DFT results

crystal & symmetry & system & measured & functional & remark & result \\
\hline
Hg2(H4TeO6)(H6TeO6)·2H2O & P-1 & - & - & r²SCAN+rVV10 & - & hole mass (at 14° from the normal to the bc plane) 1.2 m_e; hole mass (at 7° from c) 4.0 m_e; hole mass (at 11° from the normal to the ac plane) 7.3 m_e \\
RhSCl & No. 156 & - & - & DFT (r2SCAN) & - & volume 20.4 Å³/atom \\
Sn (100) on CoSi$_{2}$ (110) & - & - & - & r²SCAN+rVV10 & - & work of separation 1.79 J/m²; contact angle 0 degrees; spacing 2.22 Å \\
Pd$_{12}$PtSn$_{3}$ & No. 123 & - & - & DFT (r2SCAN) & - & absorption of a small sphere in water (400 to 700 nm) 15 μm²/μm³; absorption of a small sphere in water (700 to 1350 nm) 3.6 μm²/μm³ \\
KSrCO3F & P-6m2 & -1% biaxial strain in the (0001) plane & unstrained KSrCO3F (P-6m2): optical gap 6.36 eV (single crystal, UV transmission cut-off wavelength) & HSE06@PBE & - & calculated band gap 5.99 eV \\
HoCuS2 & Pnma & - & - & DFT (r2SCAN) & - & shear modulus 33.9 GPa; Young's modulus 89.0 GPa; Poisson ratio 0.31; density 5.96 g/cm³; hydrostatic bulk modulus 79.6 GPa; universal anisotropy index 0.34 \\
ZnP2 & Pna21 & - & - & DFT (r2SCAN) & - & field gradient Vzz (Zn) -2.07 ×10²¹ V/m²; field gradient's asymmetry (Zn) 0.32; quadrupole coupling size (Zn) 6.12 MHz; highest NQR line (Zn) 1.80 MHz \\
NbNi3 & Pmmn & - & - & DFT (r2SCAN) & - & phonon energy below which half of the resistivity at 77 K lies 19 meV \\
TlPdI2Br6 & P1 & - & - & r²SCAN+rVV10 & - & volume 35.9 Å³/atom \\
Ba$_{3}$Hf$_{2}$ZrO$_{9}$ & No. 164 & substitutional Bi impurity at the Hf site, site fraction 1/6 & - & BEEF-vdW & - & net spin moment of the cell 0.999 μB; largest spin moment on one atom 0.215 μB \\
Rb3AgCo2Cl8 & P-3m1 & - & - & r²SCAN+U+rVV10 & - & energy above hull 34 meV/atom; density 3.20 g/cm³ \\
MnFe6Co & P4/mmm & +0.75% uniaxial strain along [001] & - & DFT (PBEsol) & - & density of states within about 0.2 eV of the Fermi level 1.010 states/eV per atom; spin polarisation near the Fermi level 33.11 %; largest spin moment on one atom 2.270 μB; energy relative to the unstrained cell 0.296 meV/atom; uniaxial stress, positive in tension 1.271 GPa \\
AlB2-type VB2 & P6/mmm & - & - & DFT (r2SCAN) & - & electrons per atom (filled shells, V 3d) 3.9; band centre from the Fermi level (filled shells, V 3d) -3.42 eV; electrons per atom (filled shells, B 2p) 2.6; band centre from the Fermi level (filled shells, B 2p) -6.34 eV \\
C$_{14}$H$_{14}$I$_{6}$Sn & No. 9 & - & - & SG4 & doubtful & hole mass (harmonic mean over directions) 1.021 m_e \\
Y$_{4}$C$_{2}$O & No. 74 & - & - & DFT (r2SCAN) & - & reflectance (450 nm) 28 %; reflectance (550 nm) 30 %; reflectance (633 nm) 33 %; reflectance (650 nm) 35 % \\
amorphous 83SiO$_{2}$·13.5Al$_{2}$O$_{3}$·3.5B$_{2}$O$_{3}$ & - & - & - & r²SCAN+rVV10 & a learned potential made the glass; this method failed its lab check; its conductivities tend to be low & Allen-Feldman thermal conductivity at 300 K 0.913 W/(m K); thermal diffusivity at 300 K 0.524 mm²/s \\